CaPtSi(001) in Pnma, Ca-terminated, with Pt beneath
functional: DFT (r2SCAN)
mean tensile surface stress (τ11 + τ22)/2: 0.0 N/m

awaruite (FeNi3)
functional: DFT (LDA)
formation energy from the elements: -0.03 eV atom⁻¹

AgNi(SO4)2 in P-1, calculated at 300 K
functional: r2SCAN+U
wavenumber below which vibrational modes carry 50% of the heat current: 40 1/cm
wavenumber below which vibrational modes carry 90% of the heat current: 181 1/cm

beta-Ti3Au in Pm-3n
functional: DFT (r2SCAN)
maximum local magnetic moment: 0.28 μ_B
magnetization: 0.00 T
magnitude of the spin polarisation of the Fermi-level density of states: 0.00 %
E(lowest non-FM order) − E(FM): -4 meV per magnetic atom

BNH2 in P43212, at 2 GPa
functional: HSE06+D3(BJ)
mean atomic volume: 8.1 A^3/atom
measured: BNH2 (P43212) at ambient pressure: volume = 10.14 Å³/atom (diffraction)

AgAlP2S6 in C2, calculated at 300 K
functional: r2SCAN+rVV10
v_median of heat carriers along the axis of smallest κ: 1.5 km/s
median relaxation time of heat-carrying phonons along the lowest-κ direction: 33 ps

Hf2GaC in P6_3/mmc
functional: SevenNet-0 (machine-learned potential)
bulk modulus K: 123 GPa

VMoO5 in Cm
functional: r2SCAN+U+rVV10 shifted to the HSE06 gap
n∞: 2.57
high-frequency dielectric constant: 6.61
refractive index at a wavelength of 589 nm: 2.54
long-wavelength birefringence: 0.766
birefringence (λ = 589 nm): 0.379
photon energy at which the direct absorption coefficient reaches 1 μm⁻¹: 1.67 eV

SiSe2 in P-4m2
functional: SCAN+rVV10
mean atomic volume: 24.9 A^3/atom
measured: SiSe2 (Ibam): volume = 28.28 Å³/atom (diffraction)

BaPt2Sn in Pnma
functional: DFT (r2SCAN)
total DOS at the Fermi energy calculated with SOC: 0.51 per eV per atom

Cu6MgGe in P4/mmm
functional: DFT-PBEsol
DOS within ~0.2 eV of EF: 0.327 states/eV per atom
isotropic shear modulus μ (Hill approximation): 42.18 GPa
VRH Young's modulus: 114.2 GPa
C11: 165.3 GPa
C12: 103.1 GPa
C13: 122.7 GPa

Sr3CaMn2FeO10 in I4mm
functional: r2SCAN+U
mean atomic volume: 11.7 A^3/atom

SrPbCl2I2 in P-1
functional: vdW-DF-C09
remark: without LO-TO splitting
ω_max(Γ): 204 1/cm

Hf2VPt in P4/mmm
functional: r2SCAN + SOC
spin magnetization μ₀M: 0.31 T

Sr2Ti2O5 in Pbam
functional: r2SCAN+U
Ti–O nearest-neighbor distance: 1.94 angstrom
Sr–O nearest-neighbor distance: 2.65 angstrom

Zn2SiO4-II
functional: DFT (r2SCAN)
effective mass of electrons: 0.36 m0

cubic diamond (C), substitutional platinum dopant
functional: DD-RSH-CAM
ZPL of the conduction-band-to-defect transition (initial charge state +1): 2.89 eV
reorganization energy for electron capture by the q = +1 defect: 0.30 eV
⟨ħω⟩ (e⁻ capture, initial q = +1): 86 meV
classical electron capture barrier for charge state +1: 5.54 eV
peak emission energy Eem for electron capture at charge +1 (if radiative): 2.59 eV
luminescence band width at 300 K for capture of an electron by the defect with charge +1: 0.39 eV

Ca2Zr3O8 in C2/m, vacant oxygen site, Wyckoff position 4i (0.4, 0, 0.57)
functional: r2SCAN with HSE06 band edges
remark: further charges may be stable
emission FWHM at 300 K for hole capture in charge state +1: 0.66 eV

Y2Mg2Fe in I4/mmm
functional: r2SCAN + SOC
Fe orbital moment for magnetization along the c axis: 0.038 μ_B
orbital moment μL of Y for spins parallel to the a axis: -0.002 μ_B
orbital moment μL of Fe for spins parallel to the a axis: 0.058 μ_B

YMoN3 in P2_1/m
functional: DFT (r2SCAN)
highest LO frequency of the IR-active modes: 998 1/cm

tetradymite-type Sb2Te2Se in R-3m
functional: HSE06 + SOC
intrinsic Seebeck coefficient at 600 K with DOS scattering: -18 uV/K
intrinsic Seebeck coefficient at 900 K with DOS scattering: -20 uV/K

Cd2Hg3STe4 in Cm
functional: DFT-PBEsol
formation energy from the elements: -0.25 eV atom⁻¹

Na2PuAlH8 in P2/m
functional: DFT (r2SCAN)
Al–H nearest-neighbor distance: 1.70 angstrom
shortest H–H bond length: 2.09 angstrom
Na–H nearest-neighbor distance: 2.15 angstrom
Pu–H nearest-neighbor distance: 2.31 angstrom

Pt3In2Sb in Cmcm
functional: DFT (r2SCAN)
ωp: 5.47 eV
root-mean-square Fermi velocity: 8.03 ×10⁵ m/s
figure of merit ρ0λ: 14.3 ×10⁻¹⁶ Ω m²
lowest free-carrier plasma energy: 4.94 eV
largest principal value of ωp: 5.79 eV
electrical resistivity times electron mean free path (ρ·λ) for transport along the best axis: 12.7 ×10⁻¹⁶ Ω m²